DFT results

* RhAsO4 (Cmmm): r2SCAN mean atomic volume 10 Å^3/atom
* Rh6Cr5Sb (C2/m): r2SCAN Drude plasma frequency 2.52 eV, rms electron group velocity at E_F 2.18 ×10⁵ m/s, ρ·λ 18.8 ×10⁻¹⁶ Ω m², lowest plasma frequency ω_p 2.24 eV, largest principal plasma frequency 2.84 eV, figure of merit ρλ along the optimal transport axis 15.3 ×10⁻¹⁶ Ω m²
* Fm-3m Au(111)/Pmc21 AlGaN2(010) [wurtzite (10-10)] contact: r2SCAN+rVV10 with HSE06 band edges (remark: this method failed a lab check: a barrier's change between two metals on one substrate) electron barrier height 2.28 eV, hole barrier height 2.11 eV
* β-Al0.25In0.25Ga1.5O3/β-Al1.25In0.5Ga0.25O3 heterostructure, pseudomorphic on β-Ga2O3(−201): a dielectric-dependent hybrid+SOC (remark: this method failed a lab check: barrier for holes) valence band discontinuity ΔE_v (positive if higher in β-Al0.25In0.25Ga1.5O3) 0.012 eV
* Ca6HfS8 (Fm-3m), temperature: 300, grain: 20, mass of: S, mass: 16.0: Boltzmann equation in r2SCAN, with S's mass set to 16 directionally averaged κ_L at 300 K from the r2SCAN phonon BTE with one element's mass altered 5.73 W/m·K, lattice thermal conductivity along the most conductive direction at 300 K (BTE, r2SCAN, atomic mass of one element changed) 5.73 W/m·K, lowest directional κ_L at 300 K (r2SCAN, phonon BTE, mass of one element altered) 5.73 W/m·K, ratio of maximum to minimum directional lattice thermal conductivity at 300 K from the Boltzmann transport equation with r2SCAN and an altered atomic mass for one element 1.00, r2SCAN BTE isotope-pure κ_ph at T = 300 K, averaged over directions, with one element assigned a different mass 5.82 W/m·K, average frequency-normalised phonon broadening at 300 K from Boltzmann transport in r2SCAN with a modified mass for one element 1.32 %
* In4Co2Sc5 (Pbam): r2SCAN mean atomic volume 20 Å^3/atom
* h-InYO3: r2SCAN shifted to the HSE06 gap static index of refraction (electronic only) 1.94, ε_∞ 3.77, RI at 589 nm 1.99, zero-frequency electronic birefringence Δn(0) 0.014, birefringence Δn at 589 nm 0.018, Abbe's number 29
* mullite-type Mn2YO5, temperature: 600 K: r2SCAN+U lattice contribution to the thermal conductivity parallel to a 3.9 W/m·K, LTC along the b-axis 5.4 W/m·K, κ_L along c 6.7 W/m·K
* stibnite Sb2S3 (Pnma): HSE06 ΔH_f -0.2 eV/atom [expt.: formation enthalpy -0.31 eV/atom (291 K)]
* ZnNi6Cr (P4/mmm): r2SCAN logarithmic volume derivative of the magnetic moment 2.24, bulk modulus −V(∂P/∂V) 194 GPa
* Ir2Si/Si(001) metal-semiconductor junction: r2SCAN specific interfacial energy 0.06 J/m2
* ZnTmCsTe3 (Cmcm): PBEsol mean atomic volume 34 Å^3/atom [expt.: volume 34.86 Å³/atom (153 K, diffraction)]
* AlCs2Cl5 (I4mm): r2SCAN lowest zone-center optical phonon frequency (negative if imaginary) 39.40 cm-1, mean electronic dielectric constant ε_∞ 2.390, direction-averaged n(0) 1.546, refractive index difference n_e − n_o -0.023
* Fm-3m TiC(100)/P63/mmc MnTe(11-20): r2SCAN+rVV10 (remark: this method failed a lab check: work of separation) work of separation (WoS) 0.995 J/m2
* Zr3Lu4O12 (P1), interstitial Zr, in the growth limit that most favours this defect: r2SCAN with HSE06 band edges defect formation energy ΔH_D,q (q = +4, E_F = E_V) -11.59 eV, defect formation energy ΔH_D,q (q = +3, E_F = E_V) -7.97 eV, defect formation energy ΔH_D,q (q = +2, E_F = E_V) -4.13 eV, defect formation energy ΔH_D,q (q = +1, E_F = E_V) 0.10 eV, defect formation energy ΔH_D,q (q = 0, E_F = E_V) 4.66 eV, defect formation energy ΔH_D,q (q = -1, E_F = E_V) 9.51 eV
* Cd5S2SeTe2 (010) surface (Cm), slab thickness = 4.3 Å: HSE06 E_vac − E_CBM 3.3 eV
* Ni5Ge3 (10-1) surface (C2/c), nonmagnetic calculation: r2SCAN E_surf 1.6 J/m2
* Sb2Se2S (R-3m): r2SCAN+D4 mean atomic volume 26 Å^3/atom
* amorphous Sc40O60, C in an interstitial position, average over sites: HSE06 (remark: this method failed its lab check; a learned potential made the glass) transition level ε(+2/-1) measured from the VBM 3.57 eV, transition level ε(+2/-1) measured down from the CBM 1.92 eV, transition level ε(+2/-2) measured from the VBM 3.61 eV, transition level ε(+2/-2) measured down from the CBM 1.87 eV
* Sn3Ga8O16 (P-3m1): r2SCAN density ρ 5.31 g cm⁻³, formation energy with respect to competing phases 68 meV/atom, atomization energy per atom 4.78 eV/atom
* Nd3NaGeS7 (P63): r2SCAN modulus of elasticity in shear 35.5 GPa, Young's modulus 90.5 GPa, Poisson's coefficient ν 0.28, density ρ 4.67 g cm⁻³, bulk modulus −V(∂P/∂V) 67.3 GPa, elastic anisotropy (universal index) 0.27 [expt.: density 4.905 g/cm³ (hexagonal, single crystal, calculated from X-ray cell)]
* Ir3CrV (P-1): r2SCAN net magnetic moment μ 0.0 μ_B/atom
* amorphous Hf60Al20Zr14Si6 oxide: r2SCAN+rVV10 (remark: a learned potential made the glass) vibrational specific heat (harmonic, T = 500 K) 0.403 J/g·K, vibrational specific heat (harmonic, T = 600 K) 0.418 J/g·K
* UBa2Na2O2S4 (P-1), vacancy on the Na sublattice: DD-RSH-CAM (remark: further charges may be stable) transition level ε(0/-1) measured from the VBM 0.87 eV, transition level ε(0/-1) measured down from the CBM 2.79 eV
* Au2AgPS4 (I222): r2SCAN and r2SCAN+rVV10 largest electronic linear electro-optic coefficient r^el 2.07 pm/V
* PdMgTe (Pnma): r2SCAN interband contribution to ε_2 at 3 eV 13, interband contribution to ε_2 at 5 eV 9.4
* AgCeGe (P63mc), temperature: 600 K: r2SCAN third- to second-order force ratio F_3/F_2 in percent at classical thermal displacements 26, percentage of the inverse lifetime of heat-carrying phonons due to four-phonon collisions 17, percent of lattice heat conduction due to interband phonon tunneling 8
* Al7InN2As6 (Pmm2): LDA (remark: doubtful: it includes the strain energy of another functional's geometry) ΔH_f -0.5 eV/atom
* B2PAs (P-4m2), at 12 gigapascals: DD-RSH-CAM calculated min. direct gap 1.918 eV
* TiAgCuAl (F-43m), on the lattice of ScAgCuAl: r2SCAN bulk modulus B 93 GPa
* AgNi2La2 (P4/mbm): r2SCAN density of electronic states at ε_F 0.78 per eV per atom
* OsO4 (C2/c): LDA ΔH_f -1.1 eV/atom [expt.: formation enthalpy -394.1 kJ/mol, or -0.8169 eV/atom]